{"compound": "WPd2", "space_group": "Immm", "method": "r²SCAN", "lowest optical phonon at the zone centre (negative if imaginary) [cm⁻¹]": 116.0, "mean linear thermal expansion coefficient at 300 K [10⁻⁶/K]": 9.274, "mean Grüneisen parameter at 300 K": 2.711, "heat capacity at constant pressure at 300 K [J/(mol K)]": 74.07, "entropy at 298.15 K [J/(mol K)]": 104.94}
{"compound": "VMnAs2", "space_group": "P-3m1", "method": "r²SCAN", "energy above hull [meV/atom]": 22, "cohesive energy [eV/atom]": 3.94, "states at Fermi level [per eV per atom]": 0.36, "unenhanced Sommerfeld coefficient [mJ/(mol K²)]": 3.36, "density [g/cm³]": 6.37}
{"compound": "VCrIr3", "space_group": "P-1", "method": "r²SCAN", "energy above hull [meV/atom]": 90, "cohesive energy [eV/atom]": 6.26, "states at Fermi level [per eV per atom]": 0.67, "unenhanced Sommerfeld coefficient [mJ/(mol K²)]": 7.85, "density [g/cm³]": 16.44, "formation energy with spin-orbit coupling [eV/atom]": -0.355}
{"compound": "ZrPO4", "space_group": "Cm", "method": "r²SCAN", "isochoric heat capacity (50 K) [J/(mol K)]": 13.2, "isochoric heat capacity (100 K) [J/(mol K)]": 40.8, "isochoric heat capacity (200 K) [J/(mol K)]": 79.8, "isochoric heat capacity (298 K) [J/(mol K)]": 102.0, "isochoric heat capacity (600 K) [J/(mol K)]": 132.0, "isochoric heat capacity (1000 K) [J/(mol K)]": 142.2}
{"compound": "InAl2P2Sb", "space_group": "Imm2", "method": "GGA-PBEsol", "lowest optical phonon at the zone centre (negative if imaginary) [cm⁻¹]": 55.16, "mean linear thermal expansion coefficient at 300 K [10⁻⁶/K]": 3.704, "mean Grüneisen parameter at 300 K": 0.502, "heat capacity at constant pressure at 300 K [J/(mol K)]": 132.78, "entropy at 298.15 K [J/(mol K)]": 174.90}
{"compound": "V3As2", "space_group": "C2/m", "method": "r²SCAN", "energy above hull [meV/atom]": 2, "cohesive energy [eV/atom]": 4.56, "states at Fermi level [per eV per atom]": 0.46, "unenhanced Sommerfeld coefficient [mJ/(mol K²)]": 5.40, "density [g/cm³]": 6.60}
{"compound": "Sr2ZnP", "space_group": "Amm2", "method": "r2SCAN+rVV10", "energy above hull [meV/atom]": 115, "cohesive energy [eV/atom]": 3.06, "states at Fermi level [per eV per atom]": 0.32, "unenhanced Sommerfeld coefficient [mJ/(mol K²)]": 3.00, "density [g/cm³]": 4.12}
{"compound": "Pt7Sb (Sb → Pb substitution at 1 of 3 Sb sites)", "method": "r²SCAN", "volume change on forming from the elements [%]": -7.58, "heat of formation [eV/atom]": -0.0841, "energy above competing phases [eV/atom]": 0.021}
{"compound": "Cu3Au-type TiZn3", "method": "r²SCAN", "vibrational entropy (50 K) [J/(mol K)]": 10.8, "vibrational entropy (100 K) [J/(mol K)]": 43.2, "vibrational entropy (200 K) [J/(mol K)]": 97.2, "vibrational entropy (298 K) [J/(mol K)]": 134.0, "vibrational entropy (600 K) [J/(mol K)]": 201.6, "vibrational entropy (1000 K) [J/(mol K)]": 252.0}
{"compound": "HfFe4Pd", "space_group": "F-43m", "method": "PBEsol+DMFT", "electronic heat capacity coefficient γ [mJ/(mol K²)]": 176.88}
{"compound": "SnSi5C6", "space_group": "P3m1", "method": "PET-OMAD-S (machine-learned potential)", "lowest optical phonon at the zone centre (negative if imaginary) [cm⁻¹]": 88.94, "mean linear thermal expansion coefficient at 300 K [10⁻⁶/K]": 2.575, "mean Grüneisen parameter at 300 K": 0.688, "heat capacity at constant pressure at 300 K [J/(mol K)]": 178.1, "entropy at 298.15 K [J/(mol K)]": 141.6}
{"compound": "V4SnB2Se", "space_group": "P-6m2", "system": "lattice fixed to that of V4SnC2Se", "method": "PBEsol+DMFT", "electronic heat capacity coefficient γ [mJ/(mol K²)]": 12.856}
{"compound": "Hf2Ni2Au", "space_group": "P4/mbm", "method": "PBEsol+DMFT", "electronic heat capacity coefficient γ [mJ/(mol K²)]": 6.255}
{"compound": "SrNb2O6", "space_group": "P21/c", "method": "r²SCAN", "vibrational entropy (50 K) [J/(mol K)]": 9.9, "vibrational entropy (100 K) [J/(mol K)]": 41.4, "vibrational entropy (200 K) [J/(mol K)]": 113.4, "vibrational entropy (298 K) [J/(mol K)]": 175.5, "vibrational entropy (600 K) [J/(mol K)]": 309.6, "vibrational entropy (1000 K) [J/(mol K)]": 419.4, "expt.": "standard entropy = 173.9 J/(mol K) (298.15 K, low-temperature heat capacity)"}
{"compound": "PtAu2In2Bi2", "space_group": "C2/m", "method": "r2SCAN+rVV10", "energy above hull [meV/atom]": 38, "cohesive energy [eV/atom]": 3.68, "states at Fermi level [per eV per atom]": 0.31, "unenhanced Sommerfeld coefficient [mJ/(mol K²)]": 5.11, "density [g/cm³]": 12.19, "formation energy with spin-orbit coupling [eV/atom]": -0.199}
{"compound": "GeS", "space_group": "Pmma", "method": "r2SCAN+rVV10", "energy above hull [meV/atom]": 50, "cohesive energy [eV/atom]": 3.82, "states at Fermi level [per eV per atom]": 0.008, "unenhanced Sommerfeld coefficient [mJ/(mol K²)]": 0.036, "density [g/cm³]": 3.31, "expt.": "GeS (Pnma): cohesive energy = 715 kJ/mol (heats of formation); GeS (amorphous): density = 3.31 g/cm³"}
{"compound": "Gd3SiSe2", "space_group": "Immm", "method": "r2SCAN+rVV10", "energy above hull [meV/atom]": 0.0, "cohesive energy [eV/atom]": 5.58, "states at Fermi level [per eV per atom]": 0.31, "unenhanced Sommerfeld coefficient [mJ/(mol K²)]": 4.44, "density [g/cm³]": 7.31}
{"compound": "Ta3Co", "space_group": "Cmcm", "method": "PBEsol+DMFT", "electronic heat capacity coefficient γ [mJ/(mol K²)]": 14.284}
{"compound": "ScMn3Pt12", "space_group": "P4/mmm", "method": "r²SCAN", "energy above hull [meV/atom]": 3, "cohesive energy [eV/atom]": 5.78, "states at Fermi level [per eV per atom]": 0.75, "unenhanced Sommerfeld coefficient [mJ/(mol K²)]": 28.3, "density [g/cm³]": 17.48, "formation energy with spin-orbit coupling [eV/atom]": -0.637}
{"compound": "Ca2Au3Zn4Ga", "space_group": "P-4m2", "method": "r²SCAN", "energy above hull [meV/atom]": 41, "cohesive energy [eV/atom]": 2.81, "states at Fermi level [per eV per atom]": 0.44, "unenhanced Sommerfeld coefficient [mJ/(mol K²)]": 10.4, "density [g/cm³]": 8.48, "formation energy with spin-orbit coupling [eV/atom]": -0.512}
{"compound": "Tl3PaU2Te6", "space_group": "C2/m", "method": "r2SCAN+rVV10", "cohesive energy [eV/atom]": 4.22, "states at Fermi level [per eV per atom]": 0.26, "unenhanced Sommerfeld coefficient [mJ/(mol K²)]": 7.4, "density [g/cm³]": 8.31, "formation energy with spin-orbit coupling [eV/atom]": -0.753}
{"compound": "Cu2CdSiTeSe3", "space_group": "Cm", "method": "r²SCAN", "isochoric heat capacity (50 K) [J/(mol K)]": 76.0, "isochoric heat capacity (100 K) [J/(mol K)]": 135.2, "isochoric heat capacity (200 K) [J/(mol K)]": 175.2, "isochoric heat capacity (298 K) [J/(mol K)]": 187.2, "isochoric heat capacity (600 K) [J/(mol K)]": 196.0, "isochoric heat capacity (1000 K) [J/(mol K)]": 198.4}
{"compound": "B2CSe", "space_group": "I-42d", "method": "PET-OMAD-S (machine-learned potential)", "lowest optical phonon at the zone centre (negative if imaginary) [cm⁻¹]": 253.9, "mean linear thermal expansion coefficient at 300 K [10⁻⁶/K]": 2.847, "thermal expansion coefficient across the c axis at 300 K [10⁻⁶/K]": 4.517, "thermal expansion coefficient along the c axis at 300 K [10⁻⁶/K]": -0.494, "mean Grüneisen parameter at 300 K": 0.706, "heat capacity at constant pressure at 300 K [J/(mol K)]": 56.56}
{"compound": "Sr4SbNTe", "space_group": "Cmcm", "method": "r2SCAN+rVV10", "isochoric heat capacity (50 K) [J/(mol K)]": 80.5, "isochoric heat capacity (100 K) [J/(mol K)]": 129.5, "isochoric heat capacity (200 K) [J/(mol K)]": 157.5, "isochoric heat capacity (298 K) [J/(mol K)]": 165.9, "isochoric heat capacity (600 K) [J/(mol K)]": 172.2, "isochoric heat capacity (1000 K) [J/(mol K)]": 173.6}
{"compound": "Cr6PdPtN2", "space_group": "Fm-3m", "system": "applied [001]–[110] shear of +2.25%", "method": "PBEsol+DMFT", "electronic heat capacity coefficient γ [mJ/(mol K²)]": 74.19}
{"compound": "RhAg3Pd2", "space_group": "P4/mmm", "method": "PBEsol+DMFT", "electronic heat capacity coefficient γ [mJ/(mol K²)]": 22.656}
{"compound": "Cu3Se2S", "space_group": "Cmcm", "method": "r²SCAN", "energy above hull [meV/atom]": 0.0, "cohesive energy [eV/atom]": 3.52, "states at Fermi level [per eV per atom]": 0.32, "unenhanced Sommerfeld coefficient [mJ/(mol K²)]": 4.50, "density [g/cm³]": 5.69}
{"compound": "amorphous Al51Hf26Y23 oxide", "method": "r2SCAN+rVV10", "remark": "a learned potential made the glass", "vibrational entropy at 300 K [k_B per atom]": 2.08, "zero-point energy [meV/atom]": 76.9}
{"compound": "AlAs", "space_group": "P42/mnm", "method": "r²SCAN", "lowest optical phonon at the zone centre (negative if imaginary) [cm⁻¹]": 22.74, "mean linear thermal expansion coefficient at 300 K [10⁻⁶/K]": 4.053, "mean Grüneisen parameter at 300 K": 0.550, "heat capacity at constant pressure at 300 K [J/(mol K)]": 44.14, "entropy at 298.15 K [J/(mol K)]": 54.48, "expt.": "AlAs (F-43m): Grüneisen parameter = 0.66 (high-temperature value, thermal expansion), heat capacity = 43.2 J/(mol K) (300 K, handbook value); AlAs (cubic, F-43m): standard entropy = 60.2 J/(mol K) (298 K); AlAs (sphalerite, F-43m): linear thermal expansion coefficient = 5.2 10⁻⁶/K (300 to 1100 K, mean, from lattice parameter data)"}
{"compound": "Ba5Ga2Si2", "space_group": "Ima2", "method": "r²SCAN", "energy above hull [meV/atom]": 111, "cohesive energy [eV/atom]": 3.18, "states at Fermi level [per eV per atom]": 0.47, "unenhanced Sommerfeld coefficient [mJ/(mol K²)]": 10.08, "density [g/cm³]": 4.45}
{"compound": "NiPdCuSb", "space_group": "F-43m", "method": "r²SCAN", "energy above hull [meV/atom]": 115, "cohesive energy [eV/atom]": 3.92, "states at Fermi level [per eV per atom]": 0.45, "unenhanced Sommerfeld coefficient [mJ/(mol K²)]": 4.28, "density [g/cm³]": 10.07, "formation energy with spin-orbit coupling [eV/atom]": -0.114}
{"compound": "HfCuSi", "space_group": "I4/mmm", "method": "r²SCAN", "energy above hull [meV/atom]": 0.0, "cohesive energy [eV/atom]": 5.62, "states at Fermi level [per eV per atom]": 0.28, "unenhanced Sommerfeld coefficient [mJ/(mol K²)]": 1.98, "density [g/cm³]": 9.89, "formation energy with spin-orbit coupling [eV/atom]": -0.640}